Computed values

We ran r²SCAN on Sn2In2Ba3 [Immm] and found that its interband ε2 (3 eV) is 12 and its interband ε2 (5 eV) is 5.2.

We ran r²SCAN on the (1-11) facet of Ti5Sr5O13 [P-1] and found that its surface energy is 1.04 J/m2.

When V2Al2O7 [C2/c] (at 600 K) is calculated with r²SCAN+U, the frequency below which heat is carried in 100 nm grains (50%) is 121 cm-1 and the frequency below which heat is carried in 100 nm grains (90%) is 493 cm-1.

When electrons in ZnTaO3F [P-1] is calculated with r²SCAN+SOC, the Seebeck coefficient at 900 K (doping 1e+18 per cm³) is -775 μV/K, the Seebeck coefficient at 900 K (doping 1e+19 per cm³) is -577 μV/K, the Seebeck coefficient at 900 K (doping 1e+20 per cm³) is -379 μV/K and the Seebeck coefficient at 900 K (doping 1e+21 per cm³) is -188 μV/K.

We ran r²SCAN+rVV10 and r²SCAN on AlMg2AgTe4 [I-42m] and found that its strongest Raman line is 118 cm-1, its strongest Raman line percent of area is 34, its strongest Raman line efficiency is 450 ×10⁻⁹ per cm per sr, its total Raman efficiency is 1300 ×10⁻⁹ per cm per sr and its mean electronic permittivity is 6.06.

When Ta2BSb [P6_3/mmc] is calculated with r²SCAN, the states at the Fermi level is 0.27 per eV per atom.

When Cd3Na4Se5 [Pnma] is calculated with HSE, the calculated least direct gap is 2.02 eV, the calculated band gap with spin-orbit coupling is 1.91 eV and the calculated least direct gap with spin-orbit coupling is 1.91 eV.

When the (110) facet of Sn4Ni2Co [C2/m] (3.8 Å film) is calculated with WC, the density of states within about 0.2 eV of the Fermi level is 0.925 states/eV per atom, the spin polarisation near the Fermi level is -52.13 % and the largest spin moment on one atom is 1.670 μB.

When Ag4Al3 [Immm] (+1% biaxial strain in the (001) plane) is calculated with r²SCAN, the lowest optical phonon at the zone centre (negative if imaginary) is 51.56 cm⁻¹.

We ran HSE06+SOC on hole carriers in 1T-TiS2 and found that its Seebeck coefficient at 600 K (doping 1e+18 per cm³) is 484 μV/K, its Seebeck coefficient at 600 K (doping 1e+19 per cm³) is 362 μV/K, its Seebeck coefficient at 600 K (doping 1e+20 per cm³) is 195 μV/K and its Seebeck coefficient at 600 K (doping 1e+21 per cm³) is 79 μV/K.

We ran PBEsol+DMFT on RuSi4P4 [P1] and found that its largest lasting moment of a d shell in the paramagnet is 0.000 μB and its largest instantaneous moment of a d shell is 1.350 μB.

We ran PET-OMat-S (machine-learned potential) on silicon substituting for aluminum in AlSm3C [Pm-3m] (1 in 8) and found that its substitution energy is -0.47 eV.

We ran r²SCAN+rVV10 on TlPrTe2 [R-3m] and found that its mean electron mass is 0.57 m_e.

When ZnS [P3m1] is calculated with r²SCAN (remark: signs depend on the cell's orientation), the piezoelectric strain coefficient (d15) is 2.6 pC/N, the piezoelectric strain coefficient (d22) is -0.4 pC/N, the piezoelectric strain coefficient (d31) is 0.9 pC/N and the piezoelectric strain coefficient (d33) is -1.6 pC/N.

When SnMgY2 [P4/mmm] is calculated with r²SCAN, the interband ε2 (3 eV) is 14 and the interband ε2 (5 eV) is 7.6.

When NiAuBi3 [C2/m] is calculated with r²SCAN, the interband ε2 (0.5 eV) is 67, the interband ε2 (0.75 eV) is 52, the interband ε2 (1 eV) is 42, the interband ε2 (1.25 eV) is 35, the interband ε2 (1.5 eV) is 35 and the interband ε2 (2 eV) is 29.

We ran DD-RSH-CAM on magnesium substituting for indium in Al2InP3 [Cc] and found that its transition level above valence band (0/-1) is 0.07 eV and its transition level below conduction band (0/-1) is 2.40 eV.

We ran r²SCAN on Pd2YCa [P4/mmm] and found that its colour CIELAB (L*) is 81, its colour CIELAB (a*) is 1, its colour CIELAB (b*) is 20 and its colour CIELAB (C*) is 20.

When Tl2HgSiSe4 [I-42m] is calculated with HSE, the lattice constant a is 8.134 Å, the lattice constant c is 6.786 Å, the density is 7.051 g/cm³, the mean distance to the nearest neighbour is 2.614 Å, the shortest distance from Tl to its first shell of neighbours is 3.365 Å and the longest distance from Tl to its first shell of neighbours is 4.067 Å. In experiments on it, a = 8.003, c = 6.688 Å and the density is 7.39 g/cm³ (tetragonal, X-ray density).

When Mg2SrF6 [P-31m] is calculated with r²SCAN, the electron mass (in the ab plane) is 0.55 m_e and the electron mass (along c) is 0.56 m_e.

When hexagonal close-packed Ni is calculated with r²SCAN, the colour CIELAB (L*) is 87, the colour CIELAB (a*) is 0.00, the colour CIELAB (b*) is 3 and the colour CIELAB (C*) is 3.

When AgPS [Pnma] (at 1.5 GPa) is calculated with HSE, the lattice constant a is 11.94 Å, the lattice constant b is 3.497 Å, the lattice constant c is 5.869 Å, the density is 4.634 g/cm³, the mean distance to the nearest neighbour is 2.176 Å and the shortest distance from P to its first shell of neighbours is 2.053 Å.

We ran HSE06+SOC on hole carriers in AlInO3 [P6_3/mmc] and found that its highest power factor over relaxation time (300 K) is 28 ×10¹⁰ W/(m K² s), its highest power factor over relaxation time (600 K) is 60 ×10¹⁰ W/(m K² s) and its highest power factor over relaxation time (900 K) is 76 ×10¹⁰ W/(m K² s).

When interstitial hydrogen in delta-SrSiO3 (in the growth that favours it most) is calculated with r²SCAN with HSE06 band edges, the formation energy with Fermi level at valence band top (charge +1) is -1.94 eV, the formation energy with Fermi level at valence band top (charge 0) is 3.07 eV and the formation energy with Fermi level at valence band top (charge -1) is 6.35 eV.

We ran SCAN on zirconium substituting for scandium (6-fold site) in Sc7Cl12 [R-3] (1 in 14) and found that its density of states within about 0.4 eV of the Fermi level is 0.670 states/eV per atom.

We ran r²SCAN+rVV10 on Si63C10N27 glass (mass density 2.537 g cm⁻³) (remark: a learned potential made the glass) and found that its harmonic heat capacity (500 K) is 0.921 J/(g K) and its harmonic heat capacity (600 K) is 0.968 J/(g K).

When Rb2PdF6 [Fm-3m] is calculated with r²SCAN+rVV10, the volume is 16.5 Å³/atom. Experimentally, Rb2PdF6 (Fm-3m) has a volume of 17.48 Å³/atom (diffraction).

We ran r²SCAN shifted to the HSE06 gap on Np2Na2RbO7 [I4/mmm] and found that its refractive index at 589 nm (across c) is 2.09 and its refractive index at 589 nm (along c) is 2.00.

We ran r²SCAN+rVV10 on Sb2AsP [Pm] and found that its volume is 24.7 Å³/atom.

When Cu2Si2AsP3 [C2] is calculated with r²SCAN, the mean phonon frequency (Cu) is 160 cm-1, the mean phonon frequency (Si) is 324 cm-1, the mean phonon frequency (As) is 172 cm-1 and the mean phonon frequency (P) is 297 cm-1.

When MgSeO3 [Pnma] (at 600 K) is calculated with r²SCAN, the lattice thermal conductivity is 3.1 W/(m K), the isotopically pure lattice thermal conductivity is 3.2 W/(m K), the lattice thermal conductivity in 100 nm grains is 2.7 W/(m K), the lattice thermal diffusivity is 0.94 mm²/s, the isochoric heat capacity is 3.35 MJ/(m³ K) and the heat capacity weighted anharmonic linewidth percent of frequency is 4.2.

We ran Boltzmann equation in the hybrid HSE06 on AlYBa2O5 [P2_1/c] (temperature: 300) and found that its mean lattice thermal conductivity at 300 K by the Boltzmann equation in HSE06 is 1.88 W/(m K), its lattice thermal conductivity in its worst direction at 300 K by the Boltzmann equation in HSE06 is 1.65 W/(m K), its ratio of the best direction's lattice thermal conductivity to the worst's at 300 K by the Boltzmann equation in HSE06 is 1.34, its mean width of the phonons, as a share of their frequency, at 300 K by the Boltzmann equation in HSE06 is 3.75 % and its share of the lattice thermal conductivity that is tunnelling between modes at 300 K by the Boltzmann equation in HSE06 is 25.11 %.